According to r2SCAN+rVV10, ordered K0.5Li1.5PaSe3 [C2/m] has a volume per atom of 25.8 Å³/atom. According to DFT-r2SCAN, VCoNiPt [Pmmm] has a volume per atom of 12.4 Å³/atom. When Ca2SiO4 (P21/c) is measured, the volume is 12.24 Å³/atom (diffraction). At the DFT-HSE06 level, Ca2SiO4 [Pbam] shows a volume per atom of 11.0 Å³/atom. At the DFT-PBEsol level, ordered In0.75Ga0.25As0.5P0.5 [Pmm2] shows a volume per atom of 25.3 Å³/atom.